At the r2SCAN with spin–orbit coupling level, Bi$_{2}$MgSe$_{4}$ (R-3m, #166) (remark: The undoped crystal's own electrons and holes change the coefficient by 10 μV/K or more up to 10¹⁸ per cm³ at 600 K and up to 10¹⁹ at 900 K, and the second set's often at heavier doping and lower temperature too. Those values, of which some even have their sign reversed, hang on the gap, and on giving electrons and holes the same relaxation time. r2SCAN usually makes a gap too narrow. HSE06 gives these bands a gap of 0.51 eV) shows an intrinsic S at room temperature (DOS scattering model) of -482 μV/K, an intrinsic S at T = 600 K (DOS scattering model) of -275 μV/K and an intrinsic S at T = 900 K (DOS scattering model) of -195 μV/K. According to r2SCAN+rVV10, CrITe$_{2}$ (C2/m, #12) has an unsigned quadrupole coupling constant (QCC) of I of 259 MHz and a position of the highest-frequency peak in the iodine NQR spectrum of 77.5 MHz. According to r2SCAN, Ni$_{5}$Pt$_{4}$ (C2/m, #12) has a ρ of 15.3 g/cm³. According to r2SCAN, Ga$_{5}$Sc$_{6}$Zn (Cmmm, #65) has an interband ε$_{2}$ at 0.5 eV of 7.3, an interband ε$_{2}$ at 0.75 eV of 13, an interband ε$_{2}$ at 1 eV of 16, an interband ε$_{2}$ at 1.25 eV of 36, an interband ε$_{2}$ at 1.5 eV of 39 and an interband ε$_{2}$ at 2 eV of 27. At the LDA level, Cr2GeC MAX phase (P63/mmc) shows an elastic stiffness coefficient c$_{33}$ of 392 GPa, an elastic stiffness coefficient c$_{44}$ of 97.6 GPa and an elastic stiffness coefficient c$_{66}$ of 89.0 GPa. At the HSE06 level, a (010)-oriented surface of O$_{2}$S$_{3}$Sb$_{2}$Sr$_{2}$ (C2/m, #12) (terminated by O2S3Sb2Sr2 over O2S3Sb2Sr2, from the bulk band edges) shows a surface ionisation energy of 4.18 eV. According to r2SCAN+rVV10, C$_{10}$H$_{8}$BrS$_{8}$ (C2/c, #15) has a volume-normalised absorption cross-section of a small spherical particle in water over 400–700 nm of 3.4 μm²/μm³ and a volume-normalised absorption cross-section of a small spherical particle in water over 700–1350 nm of 5.0 μm²/μm³. At the r2SCAN level, Ca$_{4}$In$_{5}$Sn$_{2}$ (P2/m, #10) shows an unscreened intraband plasma energy of 4.52 eV, a smallest principal value of unscreened ħω_p of 3.48 eV, a lowest plasmon excitation energy of 11.84 eV, a localized surface plasmon resonance quality factor −ε$_{1}$/ε$_{2}$ at 633 nm of 0.68, a solar absorptance α$_{s}$ (opaque) of 30 % and a visible transmittance T$_{vis}$ at a film thickness of 10 nm of 28 %. At the r2SCAN level, HfPtY (P4/nmm, #129) shows an interband ε$_{2}$ at 0.5 eV of 37, an interband ε$_{2}$ at 0.75 eV of 17, an interband ε$_{2}$ at 1 eV of 14, an interband ε$_{2}$ at 1.25 eV of 15, an interband ε$_{2}$ at 1.5 eV of 17 and an interband ε$_{2}$ at 2 eV of 18. At the r2SCAN level, CaRu2Ge2 (I4/mmm) shows an electron-phonon coupling strength of 0.20, a relative contribution of the three lowest phonon branches to λ of 47 %, a superconducting T$_{c}$ of 0.00 K, an anisotropic superconducting transition temperature of 0.00 K, a γ (with electron-phonon mass enhancement) of 4.7 mJ/(K² mol of formula units) and an electronic density of states N(E$_{F}$) for both spin directions of 0.33 per eV per atom. At the r2SCAN level, lithium tetrafluoroaurate (LiAuF$_{4}$) (C2/c, #15) shows a volume of 12.8 Å³/atom. Experiment gives it a volume of 12.22 Å³/atom (diffraction). According to r2SCAN shifted to the HSE06 gap, RaFeIO6 (P312) has a refractive index at 589 nm (E ⊥ c) of 1.91 and a refractive index n$_{c}$ at 589 nm of 1.83. According to TM, a (11-20)-oriented surface of MgPt$_{2}$Si$_{2}$Sr (P-3m1, #164) (film thickness 8.5 Å) has a work function φ of 3.77 eV. According to r2SCAN, Al$_{2}$BaSi$_{2}$ (I4/mmm, #139) has a lightness in the CIE L*a*b* color space of 79, a CIE a* of 0.00, a CIELAB b* (+ yellow, − blue) of 0.00 and a CIELAB chroma C* of 1. According to r2SCAN, PdPt (I4$_{1}$/amd, #141) has a T$_{C}$ of 427 K, a T$_{MFA}$ of 541 K, a Curie–Weiss temperature of 541 K and a magnon bandwidth W of 963 meV. At the rVV10 level, a two-dimensional (2D) nanosheet of CrCu$_{2}$S$_{4}$ (I-42m, #121) (number of layers: 3) shows a cleavage energy E$_{cl}$ of 0.44 J/m².